formula & symmetry & system & method & remark & result & observed \\
\hline
α-stannous sulfide & Pnma & (010)-plane biaxial strain: -1.2% & DFT (r2SCAN) & - & a-axis lattice constant 11.21 Å; b-axis lattice constant 3.981 Å; unit cell dimension c 4.500 Å; ρ 4.986 g/cm³; average nearest-neighbor distance 2.634 Å; minimum first-shell distance around S 2.634 Å & SnS (Pnma): a = 11.188, b = 3.977, c = 4.318 Å (295 K, powder XRD, on the paper's own axes); unstrained SnS (herzenbergite, Pnma): density = 5.22 g/cm³ \\
lanthanum oxysulphate & C2/c & - & SCAN & - & a-axis lattice constant 14.371 Å; b-axis lattice constant 4.271 Å; unit cell dimension c 8.361 Å; unit-cell angle β 107.04 deg & a = 14.349, b = 4.285, c = 8.386 Å (powder, neutron and X-ray diffraction, on the paper's own axes) \\
Heusler Rh$_2$MnSn & - & - & HSE06+D3 & - & a-axis lattice constant 6.177 Å & a = 6.252 Å (diffraction) \\
Pd$_3$Cu & I4/mmm & - & DFT (r2SCAN) & - & a-axis lattice constant 3.815 Å; unit cell dimension c 7.780 Å; ρ 11.23 g/cm³; average nearest-neighbor distance 2.698 Å & - \\
zirconium orthogermanate & C2/c & Hf$_\text{Zr}$, 1 in every 4 substituted & DFT (r2SCAN) & - & a-axis lattice constant 6.886 Å; b-axis lattice constant 10.56 Å; unit cell dimension c 4.870 Å; mean dopant-site bond length (CN = 8) 2.189 Å; change in average atomic volume -0.595 % & - \\
V$_3$B$_2$ & P4/mbm & Sc$_\text{V}$ (12-fold site), 1 in every 18 substituted & DFT (r2SCAN) & - & a-axis lattice constant 5.748 Å; unit cell dimension c 3.023 Å; mean dopant-site bond length (CN = 12) 2.560 Å; change in average atomic volume 2.220 % & - \\
lacunar spinel GaV$_4$S$_8$ & F-43m & - & vdW-DF2 & - & a-axis lattice constant 10.007 Å & a = 9.665 Å (295 K, synchrotron powder X-ray diffraction) \\
CoNi$_2$Al$_2$ & I4/mmm & - & DFT (r2SCAN) & - & a-axis lattice constant 2.796 Å; unit cell dimension c 14.40 Å; ρ 6.793 g/cm³; average nearest-neighbor distance 2.424 Å; shortest nearest-neighbor distance 2.417 Å & - \\
lanthanum lutetium oxide & P3m1 & (11-20)-plane biaxial strain: +0.8% & DFT (r2SCAN) & - & a-axis lattice constant 3.781 Å; unit cell dimension c 5.996 Å; ρ 8.165 g/cm³; average nearest-neighbor distance 2.292 Å; minimum first-shell distance around Lu 2.172 Å; maximum distance from Lu to its first-shell neighbors 2.208 Å & - \\
rutile TiO2 & P42/mnm & - & DFT (PBE) & - & a-axis lattice constant 4.642 Å; unit cell dimension c 2.963 Å & a = 4.585, c = 2.953 Å (rutile) \\
Ba$_3$IrO$_5$ & Immm & - & DFT (PBEsol) & - & a-axis lattice constant 3.860 Å; b-axis lattice constant 6.141 Å; unit cell dimension c 12.44 Å; ρ 7.706 g/cm³; average nearest-neighbor distance 2.258 Å & - \\
NbS$_2$Cl$_2$ & C2/m & - & revPBE & it relaxed far from the starting structure & a-axis lattice constant 6.474 Å; b-axis lattice constant 11.280 Å; unit cell dimension c 9.800 Å; unit-cell angle β 113.66 deg & a = 6.278, b = 11.091, c = 6.693 Å (crystal structure determination, on the paper's own axes) \\
BaTm$_2$CuO$_5$ & Pnma & - & DFT (PBE) & - & a-axis lattice constant 12.101 Å; b-axis lattice constant 5.638 Å; unit cell dimension c 7.141 Å & a = 12.101, b = 5.628, c = 7.079 Å (diffraction, on the paper's own axes) \\
In$_4$As$_2$NP & Cm & - & DFT (r2SCAN) & - & a-axis lattice constant 15.07 Å; b-axis lattice constant 4.090 Å; unit cell dimension c 7.067 Å; ρ 5.627 g/cm³; average nearest-neighbor distance 2.393 Å; interaxial angle β in the conventional cell 117.6 deg & - \\
Ti$_2$RuNi$_2$Si$_5$ & P4/mmm & - & DFT (r2SCAN) & - & a-axis lattice constant 2.843 Å; unit cell dimension c 15.71 Å; ρ 5.947 g/cm³; average nearest-neighbor distance 2.517 Å & - \\
Fe$_2$SSe & P4mm & - & r²SCAN+rVV10 & doubtful & a-axis lattice constant 3.599 Å; unit cell dimension c 5.222 Å & - \\
MgZn$_2$In$_2$Se$_6$ & P1 & (100)-plane biaxial strain: -2% & hybrid DFT (HSE06) & - & a-axis lattice constant 7.159 Å; b-axis lattice constant 6.981 Å; unit cell dimension c 7.675 Å; ρ 4.952 g/cm³; average nearest-neighbor distance 2.489 Å; minimum first-shell distance around Zn 2.385 Å & - \\
Ca$_5$NbO$_6$ & C2/m & uniaxial strain ∥ [100]: +1.2% & DFT (PBEsol) & - & a-axis lattice constant 5.792 Å; b-axis lattice constant 9.879 Å; unit cell dimension c 5.704 Å; ρ 4.207 g/cm³; average nearest-neighbor distance 2.274 Å; minimum first-shell distance around Ca 2.325 Å & - \\
Sc$_2$Al & P6$_3$/mmc & - & optB88-vdW & - & a-axis lattice constant 4.874 Å; unit cell dimension c 6.124 Å & a = 4.888, c = 6.166 Å (Ni2In type, powder, X-ray diffraction) \\
tungsten tetraboride & Immm & - & DFT (r2SCAN) & - & a-axis lattice constant 2.976 Å; b-axis lattice constant 4.972 Å; unit cell dimension c 5.771 Å; ρ 8.832 g/cm³; average nearest-neighbor distance 1.873 Å; minimum first-shell distance around B 1.790 Å & WB4 (P63/mmc): density = 10.158 g/cm³ \\
Rb2PbCd2Se4 & C2/m & at 2 GPa & DFT (r2SCAN) & - & a-axis lattice constant 16.25 Å; b-axis lattice constant 4.332 Å; unit cell dimension c 8.022 Å; ρ 5.730 g/cm³; average nearest-neighbor distance 2.845 Å; minimum first-shell distance around Cd 2.570 Å & - \\
Li$_2$Mo$_2$O$_5$(SeO$_3$)$_2$ & Pmn2$_1$ & - & DFT (PBE) & - & a-axis lattice constant 8.416 Å; b-axis lattice constant 17.018 Å; unit cell dimension c 19.652 Å & - \\
YIn$_6$GaN$_8$ & P-42m & - & DFT (r2SCAN) & - & a-axis lattice constant 4.968 Å; unit cell dimension c 9.923 Å & - \\
GaAlNP & P3m1 & uniaxial strain ∥ [11-20]: -0.75% & DFT (r2SCAN) & - & a-axis lattice constant 3.502 Å; unit cell dimension c 11.47 Å; ρ 3.883 g/cm³; average nearest-neighbor distance 2.042 Å; minimum first-shell distance around Ga 2.087 Å; maximum distance from Ga to its first-shell neighbors 2.355 Å & - \\
BeCd3Te4 & P-43m & Zn substituting for Cd, 1 in 12 & DFT (r2SCAN) & - & a-axis lattice constant 6.302 Å; mean dopant-site bond length (CN = 4) 2.672 Å; change in average atomic volume -1.294 % & - \\
BaNb$_4$O$_6$ & P4/mmm & B$_\text{O}$ (6-fold site), 1 in every 24 substituted & DFT (r2SCAN) & - & a-axis lattice constant 4.192 Å; unit cell dimension c 8.335 Å; mean dopant-site bond length (CN = 2) 2.069 Å; change in average atomic volume 1.482 % & - \\
Al$_2$WO$_6$ & P-31m & at p = 7.5 GPa & DFT (r2SCAN) & - & a-axis lattice constant 4.714 Å; unit cell dimension c 4.236 Å; ρ 6.800 g/cm³; average nearest-neighbor distance 1.879 Å; minimum first-shell distance around W 1.914 Å; maximum distance from W to its first-shell neighbors 1.914 Å & - \\
Y$_2$In$_3$ & Fdd2 & Cd$_\text{In}$ (11-fold site), 1 in every 18 substituted & DFT (r2SCAN) & - & a-axis lattice constant 10.79 Å; b-axis lattice constant 15.54 Å; unit cell dimension c 6.232 Å; mean dopant-site bond length (CN = 11) 3.257 Å; change in average atomic volume -0.141 % & - \\
Heusler FeCo$_2$Ge & - & Sb$_\text{Ge}$, 1 in every 8 substituted & DFT (r2SCAN) & - & a-axis lattice constant 5.745 Å; mean dopant-site bond length (CN = 8) 2.542 Å; change in average atomic volume 2.166 % & - \\
Hf3Si2 & P4/mbm & - & revTPSS & - & a-axis lattice constant 6.986 Å; unit cell dimension c 3.607 Å & a = 6.982 Å (powder, Debye-Scherrer X-ray diffraction) \\
Al$_3$PSb$_2$ & P3m1 & - & DFT (r2SCAN) & - & a-axis lattice constant 4.190 Å; unit cell dimension c 20.76 Å; ρ 3.739 g/cm³; average nearest-neighbor distance 2.529 Å & - \\
Pr$_2$Te$_4$O$_{11}$ & C2/c & - & BLYP & - & a-axis lattice constant 13.102 Å; b-axis lattice constant 5.420 Å; unit cell dimension c 17.250 Å; unit-cell angle β 103.24 deg & - \\